Simulation summary

formula, space group, system, theory, result, measured
2H-MoS2, "P63/mmc, #194", selenium–tantalum defect pair (Se_{S}–Ta_{Mo}), HSE06, total spin moment for q = -1 0 μB, -
CrFe2GaN, C2/m, -, r2SCAN, magnetization M 0.0 μB per atom, -
fluorite-type LaH2, Fm-3m, -, r2SCAN, bare intraband plasma frequency ħω_p 3.97 eV; lowest volume plasmon energy E_p 1.34 eV; threshold photon energy ħω_ib for interband absorption 1.57 eV; width Δ(ħω) of the transparency band above the plasmon 0.24 eV; fraction of incident sunlight absorbed by an opaque specimen 59 %; daylight transmittance of a 10 nm film 58 %, "LaH2 (Fm-3m): plasma energy = 3.88 eV (film, ellipsometry)"
NaCu(SO4)F, C2/c, -, r2SCAN+U, ΔE_hull 0.0 meV atom⁻¹; ρ 3.61 g/cm^3, -